At the r2SCAN+SOC level, a neutral Ta vacancy in TaNb5As3P3 (Imm2) (48-atom cell) shows a density of states within about 0.4 eV of the Fermi level of 0.360 states/eV per atom.
At the r2SCAN+rVV10 with HSE06 band edges level, Pnma SrZrO3(010) on Fm-3m CaS(100) shows a valence offset (film less substrate) of -1.92 eV and a conduction offset (film less substrate) of -0.00984 eV.
At the HSE06+SOC level, electrons in tetragonal MgAs₄ (P4₁2₁2) shows a Seebeck coefficient at 600 K (doping 1e+18 per cm³) of -656 μV/K, a Seebeck coefficient at 600 K (doping 1e+19 per cm³) of -458 μV/K, a Seebeck coefficient at 600 K (doping 1e+20 per cm³) of -262 μV/K and a Seebeck coefficient at 600 K (doping 1e+21 per cm³) of -95 μV/K.
According to HSE06 hybrid DFT, NaLi3ZrSe2S2 (Cmm2) has a calculated smallest direct gap of 4.071 eV and a median energy of the optical transitions of 6.782 eV.
According to r2SCANh, monoclinic Ba₃Nb₅O₁₄N (Pc) has an electronic permittivity of 4.96, a lowest optical vibration at Γ of 33 cm⁻¹ and a highest vibration at Γ, with the longitudinal shift of 1010 cm⁻¹.
At the Boltzmann equation in r2SCAN level, LaV3O9 (P21/m) shows a share of the lattice thermal conductivity that is tunnelling between modes at 300 K by the Boltzmann equation in r2SCAN of 19.03 %, a ratio of the lattice thermal conductivity in r2SCAN at 300 K in the best direction to that in the worst of 1.88, a lattice thermal conductivity in r2SCAN at 300 K in the worst direction of 1.49 W/(m K), a mean width of the phonons, as a share of their frequency, in r2SCAN at 300 K of 3.0 % and a mean lattice thermal conductivity at 300 K by the Boltzmann equation in r2SCAN of 2.12 W/(m K).
At the r2SCAN meta-GGA level, Co2B (Pnma) shows a density of 8.20 g/cm³, an energy above competing phases of 104 meV/atom, a cohesive energy of 5.30 eV/atom and a states at Fermi level of 0.83 per eV per atom. Experimentally, Co2B (I4/mcm) has a density of 8.048 g/cm³ (X-ray).
At the r2SCAN+rVV10 level, the (10-1) surface of SnSbBS4 (P21) (ending in Sn over S) shows a surface energy of 0.18 J/m2.
According to GAM, CuAlS2 (P63/mmc) (+2.4% uniaxial strain along [11-20], other dimensions held) has a lowest optical phonon at the zone centre (negative if imaginary) of 28.06 cm⁻¹, a mean electronic relative permittivity of 6.042 and a long-wavelength refractive index (mean over directions) of 2.458. Experiment gives unstrained CuAlS2 (chalcopyrite, I-42d) a refractive index of 2.4.
According to r2SCAN meta-GGA, monoclinic Ta₂Nb₃C₄ (C2/m) has a calculated band gap of 0.00 eV.
At the r2SCAN+rVV10 level, orthorhombic Tl₂PuI₂Br₄ (Immm) shows a net magnetic moment of 0.00 μB/atom.
At the optB88-vdW level, rock-salt YN (Fm3̄m) (+1.5% uniaxial strain along [001]) shows a volume of 14.8 Å³/atom. Experimentally, unstrained YN (Fm-3m) has a volume of 14.50 Å³/atom (diffraction).
According to r2SCAN+SOC, orthorhombic TiVSb (Pmmn) has an orbital moments (spins along c, Ti) of -0.011 μB, an orbital moments (spins along c, V) of -0.018 μB, an orbital moments (spins along a, Ti) of -0.007 μB and an orbital moments (spins along a, V) of -0.014 μB.
According to r2SCAN with HSE06 band edges, an Al_Mg center in monoclinic Sr₂MgTeO₆ (C2/m) (in the growth that favours it most) has a formation energy with Fermi level in mid gap of 0.19 eV.
At the HSE06 hybrid DFT level, Y3BiS6 (P21/m) shows a calculated least direct gap of 2.71 eV.
According to vdW-DF2, orthorhombic Ca₄N₂Se (Cmcm) (at 15 GPa) has a calculated smallest direct gap of 1.253 eV.